Simulation summary

Crystal; Symmetry; System; Theory; Volume [Å³/atom]; measured
MgGeN2; R-3m; +3% biaxial strain in the (0001) plane; PW91; 10.2; -
Ti4Mo2Al3; P-31m; -; PBE; 16.0; -
LiBa3Pd; P63/mmc; -; r2SCAN+rVV10; 46.1; -
TlPb3Se4; Pm-3m; -; r²SCAN; 29.0; -
MnCoAl2; I4/mmm; -; r²SCAN; 12.5; -
cubic tantalum(IV) carbide; -; at 6 GPa; PBEsol; 10.8; TaC (Fm-3m) at ambient pressure: volume 11.04 Å³/atom (diffraction)
RbPdSb; Cmcm; -; r2SCAN+rVV10; 35.0; -
rhombohedral caesium germanium chloride; R3m; -; r²SCAN; 32.4; -
dimolybdenum boride; Cmcm; -; PBEsol; 11.9; Mo2B (I4/mcm): volume 12.15 Å³/atom (diffraction)
CaCu5-type YFe5; -; -; r²SCAN; 15.0; volume 13.90 Å³/atom (diffraction)
Cs2NaLaAs2; P42/nmc; -; r²SCAN; 37.0; -
Pb2S3O6(SO4); C2; -; PBE; 16.8; -
germanium(II) fluoride; P212121; -; rev-vdW-DF2; 16.2; volume 16.73 Å³/atom (diffraction)
ZrTiF6; Fm-3m; -; r2SCAN+U; 17.6; volume 17.29 Å³/atom (diffraction)
trigonal manganese bismuth selenide; -; -; r2SCAN+rVV10; 26.4; -
δ-titanium(III) nitride; -; -; PBEsol; 9.3; volume 9.51 Å³/atom (diffraction)